First-principles data

Formula; Space group; Case; Method; Remark; Result; measured
BeMgC; No. 194; -; a fit to the RPA's screening (on r2SCAN's bands); -; range-separation parameter of the model dielectric function 1.32 Å⁻¹; -
LiK4CsSb2; No. 194; -; r2SCAN+rVV10 with independent particles and HSE06's gap; -; "ion-clamped dielectric constant within the independent-particle approximation (IPA) 5.95; spread in the absorption edge across light polarizations 0.06 eV; abs. coeff. (589 nm) 10.84 per μm"; -
TiTc2Ge; Fm-3m; -; r2SCAN; -; "density 9.20 g cm⁻³; formation energy ΔE_cp relative to the most competing phases 121 meV/atom; atomization energy per atom 5.68 eV per atom; N(E_F) 0.91 per eV per atom"; -
tondiite Cu3MgO6H6Cl2; -; -; r2SCAN+rVV10; -; "density 3.48 g cm⁻³; formation energy ΔE_cp relative to the most competing phases -19 meV/atom; atomization energy per atom 3.90 eV per atom"; -
IrRuGeSi; No. 99; -; PBEsol; -; "lattice parameter a 2.899 Å; cell parameter along the c axis 6.369 Å; density 12.22 g cm⁻³; mean nearest-neighbour distance 2.537 Å; shortest nearest-neighbor distance 2.486 Å"; -
sodium metasilicate; No. 9; -; r2SCAN+rVV10; -; magnetization M 0.00 Bohr magnetons per atom; -
(11-20) BiBe2I surface; No. 156; 6.2 Å thick film; PET-OMat-S (machine-learned potential); doubtful: the cells may differ in a second way, such as a distortion that only some of them made, so their differences needn't come from the stated change; specific surface energy -0.11 J/m2; -
L10 ZnPt; -; at a pressure of 2.5 GPa; PBEsol; -; "lattice parameter a 2.828 Å; cell parameter along the c axis 3.456 Å; density 15.65 g cm⁻³; mean nearest-neighbour distance 2.643 Å; shortest Zn–neighbor distance in the first coordination shell 2.643 Å; maximum distance from Zn to its first-shell neighbors 2.828 Å"; ZnPt (P4/mmm) at ambient pressure: a = 2.864, c = 3.51 Å (diffraction)
silver tricyanomethanide; No. 46; -; r2SCAN; -; theoretical E_g 3.69 eV; -
UPtO4; No. 12; temperature: 600, doping: 20; r2SCAN; -; "conductivity effective mass at an electron concentration of 10²⁰ cm⁻³ and 600 K 11.60 m₀; Fermi surface complexity factor at 600 K for an electron concentration of 10²⁰ cm⁻³ 0.5; peak thermoelectric power factor (PF) for electrons along the most favorable axis at 600 K with a constant relaxation time of 10 fs 31.2 μW/(cm K²); conductivity effective mass at a hole concentration of 10²⁰ cm⁻³ and 600 K 1.73 m₀; Fermi surface complexity factor at 600 K for a hole concentration of 10²⁰ cm⁻³ 2.9; maximum p-type power factor along the best axis at 600 K (τ = 10 fs) 81.0 μW/(cm K²)"; -
cubic perovskite CsCaF3; Pm-3m; at 6 GPa; LDA; -; cell volume per atom 16.1 Å³ per atom; -
AlSr2BaO4F; No. 140; -; r2SCAN; -; "density 5.26 g cm⁻³; formation energy ΔE_cp relative to the most competing phases -12 meV/atom; atomization energy per atom 5.75 eV per atom"; -
Ti3Al; P63/mmc; at 4.5 GPa; PBEsol; -; minimum optical phonon frequency ω_min at the Γ point (imaginary modes negative) 144.5 cm-1; -
Bi2O5Se; No. 9; -; DD-r2SCANH with spin-orbit coupling; -; theoretical E_g 3.98 eV; -
red lead (Pb3O4); -; gap: HSE06, wavelength: 589, thickness: 500; r2SCAN with independent particles and HSE06's gap; -; "spread in the absorption edge across light polarizations 0.74 eV; abs. coeff. (589 nm) 0.00 per μm; maximum theoretical power conversion efficiency (PCE) of a solar absorber layer 500 nm thick 17.5 %; ion-clamped dielectric constant within the independent-particle approximation (IPA) 5.12"; -
Os2YSi2; No. 139; -; r2SCAN; -; theoretical E_g 0.00 eV; -